infinite-layer LaNiO2, +2.4% [001] uniaxial strain | HISS | calculated energy gap 0.0 eV
B9BaLiO15 (space group R3c) | HSE06 | calculated energy gap 7.5 eV
C7H16N2O4 (space group P21) | HSE06 | calculated energy gap 6.3 eV
HO10V4 (space group Aem2) | r2SCAN+U | calculated energy gap 0.7 eV
Po2RbTi (space group C2/c) | HSE06 | calculated energy gap 1.7 eV
kesterite CZTSe | HSE06 | calculated energy gap 0.9 eV [observed: band gap = 1.0 eV (tetragonal)]
KCO2N3 (space group P21/c) | r²SCAN | calculated energy gap 3.7 eV
LiBiSeI2 (space group P3m1) | r2SCAN+D4 | calculated energy gap 1.3 eV
Sc2Se3 (space group Immm), +1% uniaxial strain along [010] | revM06 | calculated energy gap 3.0 eV [observed: unstrained Sc2Se3 (Fddd): band gap = 2.13 eV]
AuIn2Se (space group Cmc21) | HSE06 | calculated energy gap 0.0 eV
C12H6N4O2Zn (space group Pc) | HSE06 | calculated energy gap 3.1 eV
Mg3Se2Sn3Te4 (space group C2/m), +3% axial strain along [001] at fixed cross-section | SOGGA11 | calculated energy gap 0.0 eV
MoSe6W (space group P4/n) | HSE06 | calculated energy gap 1.3 eV
AlAu6Pd2 (space group C2/m), (100)-oriented surface, slab thickness = 7.0 Å | HSE06 | calculated energy gap 0.0 eV
GeO2 (space group I41/amd) | GLLB-SC | calculated energy gap 4.5 eV [observed: GeO2 (rutile, P42/mnm): band gap = 4.68 eV (10 K, optical absorption)]
galena (lead sulfide) | r2SCAN+rVV10 | calculated energy gap 0.6 eV [observed: band gap = 0.41 eV (direct)]
CaAg2 (space group Imma), +2% biaxial strain in the (001) plane | r²SCAN | calculated energy gap 0.0 eV
C20H24N2O10 (space group P-1) | HSE06 | calculated energy gap 3.1 eV
F7Rb2W (space group C2/c) | HSE06 | calculated energy gap 2.2 eV
CdPb3Se2Te2 (space group R-3m), +0.75% isotropic strain within the (11-20) plane | EV93 | calculated energy gap 0.8 eV
K3LaU2Te6 (space group C2/m) | r2SCAN+rVV10 | calculated energy gap 0.6 eV
S6SrTa2 (space group C2/m) | HSE06 | calculated energy gap 2.0 eV
NiAs-type chromium(II) sulfide, in the NbS lattice | HSEsol | calculated energy gap 0.0 eV
Ga10O16Zn (space group R3m) | r²SCAN | calculated energy gap 2.8 eV